Computed values

PbTe2F10 (P-4m2) by r²SCAN+rVV10 -> volume per atom 15.7 Å³ per atom
CdZnTe2 (R3m) by GGA-PBEsol -> density 5.787 g/cm³, ⟨d_NN⟩ 2.678 Å, unit-cell parameter a 4.435 Å, lattice parameter c 21.88 Å, Te-site bond length averaged over the 4 nearest neighbours 2.725 Å
PbI2 (P4_2/nmc) by DD-r²SCANH with spin-orbit coupling -> calculated E_g 2.12 eV; vs lab value: PbI2 (hexagonal, P-3m1): band gap 2.32 eV (298 K)
BaGaSnH (P3m1) by GGA-PBEsol -> bulk elastic modulus 42 GPa
CsCNS (Pnma), -0.5% biaxial strain in the (001) plane by GGA-PBEsol -> calculated E_g 4.18 eV
RbNiCl3 (Pm-3m) by r²SCAN+rVV10 -> density 3.74 g/cm³, energy relative to competing phases 42 meV per atom, atomisation energy per atom 3.54 eV atom⁻¹
TiAg (P-3m1) by r²SCAN -> resistivity ρ at 300 K 110.8 μΩ·cm
CsScSe2 (C2/c) by r²SCAN+rVV10 -> density 3.73 g/cm³, energy relative to competing phases 141 meV per atom, atomisation energy per atom 4.33 eV atom⁻¹
ordered Ba0.5Sr0.5Si2 (P6/mmm) by r²SCAN -> photon-energy span of the optically clear window above the lowest-lying plasmon mode 0.00 eV, spectral width of the hyperbolic region 0.20 eV, chroma C* 25, L* 73, a* (+ red, − green) 12, CIE b* 22
SiH2F2 (P-43m) by rev-vdW-DF2 -> formation enthalpy -1.58 eV atom⁻¹
rhombohedral RbGeBr3 (R3m) by GGA-PBE -> volume per atom 37.8 Å³ per atom; vs lab value: RbGeBr3 (Pna21): volume 34.80 Å³/atom (diffraction)
VGeSi (I4mm) by GGA-PBEsol -> Debye temperature Θ_D from the average sound velocity 623.2 K